Calculated properties

r²SCAN run on La2Rh5Ga2Sn in P4/mbm, #127 finished: volume = 18 A^3/atom
r2SCAN+rVV10 run on NiGaAlS4 in Imma, #74 finished: volume = 17 A^3/atom
r²SCAN run on Tl2Ba4Cu2HgO10 in I4/mmm, #139 finished: volume = 17 A^3/atom; vs experiment: volume 16.53 Å³/atom (diffraction)
r2SCAN+rVV10 run on CrMoIr8 in P4/m finished: volume = 14 A^3/atom
LDA run on Cd2Sn2AsP3 in C2, #5 finished: volume = 25 A^3/atom
r²SCAN run on In3BP3As in Amm2, #38 finished: volume = 23 A^3/atom
SevenNet-0 (machine-learned potential) run on CeIrSn3 in I4mm (remark: doubtful: it relaxed to a cell whose proportions differ from the given one's by over 8%) finished: volume = 25 A^3/atom
SevenNet-0 (machine-learned potential) run on tetragonal PdF2 finished: volume = 14 A^3/atom; vs experiment: volume 13.64 Å³/atom (diffraction)